Values from experiment

When UTeN (P4/nmm, 6 atoms per cell, diffraction) is measured, the conventional cell volume is 118 Å³.